Astatine
Ionization energy: 899 kJ/mol

Radon
Ionization energy: 1037 kJ/mol